Simulation summary

Cs$_{5}$GdS$_{4}$ in P4$_{2}$mc, No. 105; PBE; density 3.40 g/cm³; energy above competing phases 44 meV/atom; cohesive energy 3.26 eV/atom
AlBPSb in P3m1, No. 156, keeping the GaBPSb lattice; GW (G0W0 from PBEsol); calculated smallest direct gap 1.783 eV
MnAlSi in Fdd2, No. 43, double counting: fixed, kelvin: 600; PBEsol+DMFT at 600 K with a fixed double counting; magnetic ions' share of the states at the poorer edge of the gap by DMFT, taken as 0 if there is no gap or a wide band sets it 0.0 %; mean lasting moment of the Mn atoms by DMFT 0.1 μB
PbHoF$_{5}$ in C2/c, No. 15; HSE06 (remark: 4f levels left out); calculated least direct gap 6.75 eV
Cs$_{3}$Ca$_{2}$Br$_{7}$ in I4/mmm, No. 139; r2SCAN+rVV10; net moment 0.00 μB/atom
TaC$_{2}$ in P6/mmm, No. 191, keeping the TaB$_{2}$ lattice; r2SCAN; calculated band gap 0.00 eV
Ba$_{5}$Nb$_{4}$O$_{15}$ in P-3m1, No. 164; r2SCAN; mean surface energy of the equilibrium shape 0.86 J/m²; share of the equilibrium shape on its main form of face 27 %; flatness of the equilibrium shape 1.34; elongation of the equilibrium shape 1; sphericity of the equilibrium shape 0.93; formation energy of a 5 nm particle -3.110 eV per atom
YRhSn in P-62m; r2SCAN; density 8.21 g/cm³; energy above competing phases -52 meV/atom; cohesive energy 5.23 eV/atom; states at Fermi level 0.59 per eV per atom
LiGaO2 in Pna21; an optimally tuned hybrid (PBE-based); tuned share of exact exchange at short range 30.4 %; spread of the Wannier function that it's tuned on 0.95 Å²
hexagonal cadmium sulphide; PBEsol; lowest optical phonon at the zone centre (negative if imaginary) 41.41 cm⁻¹; mean lattice thermal conductivity at 300 K 14.07 W/(m K); lattice thermal conductivity across the c axis at 300 K 13.88 W/(m K); lattice thermal conductivity along the c axis at 300 K 14.44 W/(m K); mean lattice thermal conductivity at 300 K with a single isotope of each element 14.82 W/(m K); vs measured: thermal conductivity = 0.16 W/(cm K) (wurtzite, 298 K), thermal conductivity = 14 W/(m K) (greenockite, in the basal plane), thermal conductivity = 0.2 W/(cm K), or 20 W/(m K) (wurtzite, along c)
sodium lanthanum sulfide (NaLaS$_{2}$) in R-3m, No. 166; PBEsol; density 3.790 g/cm³; mean distance to the nearest neighbour 2.890 Å; lattice constant a 4.184 Å; lattice constant c 19.59 Å; mean distance from the La site to its 6 nearest neighbours 2.863 Å
KP8 in P1; r2SCAN; net moment 0.00 μB/atom
Fe2TiO6 in P312; r2SCAN+U; calculated least direct gap 1.29 eV
NaCl-type yttrium monoselenide; PBE; volume 24.0 Å³/atom; vs measured: volume = 23.19 Å³/atom (diffraction)
pyrochlore lead pyrotantalate in Fd-3m, No. 227; HSE06; electronic permittivity 5.65; lowest optical vibration at Γ -121 cm⁻¹; highest vibration at Γ, with the longitudinal shift 857 cm⁻¹
ordered TaSe$_{0.5}$S$_{2.5}$ in P2$_{1}$/m, No. 11; r2SCAN with spin-orbit coupling; inversion energy by r2SCAN (negative if inverted) -0.19 eV